Y2Zn16In (R3m) / r²SCAN / incompressibility: 93 GPa
CrTaO4 (P4_2/n) / r²SCAN+U / incompressibility: 115 GPa; vs experiment: CrTaO4 (alloy, P42/mnm): bulk modulus 181 GPa
HgSb2O6 (P-31m) / r²SCAN+D4 / incompressibility: 127 GPa
Ba3SrIr (Cc) / r²SCAN+rVV10 / incompressibility: 11 GPa
BaTeI (Immm) / PET-MAD-S 1.6 (machine-learned potential) / incompressibility: 17 GPa
Ti8C3P2N3 (P-3m1) / r²SCAN / incompressibility: 235 GPa
FeTeBr7 (P1) / r²SCAN+U+rVV10 / incompressibility: 12 GPa
hexagonal TmH3 (P-3c1) / r²SCAN / incompressibility: 90 GPa
ScVN2 (P6_3/mmc) / r²SCAN / incompressibility: 272 GPa
HgCd4Te5 (I-4) / r²SCAN+rVV10 / incompressibility: 43 GPa
C26H20N2O8 (P-1) / r²SCAN+rVV10 / incompressibility: 16 GPa
TaIr5Zn2 (I4/mmm) / r²SCAN / incompressibility: 272 GPa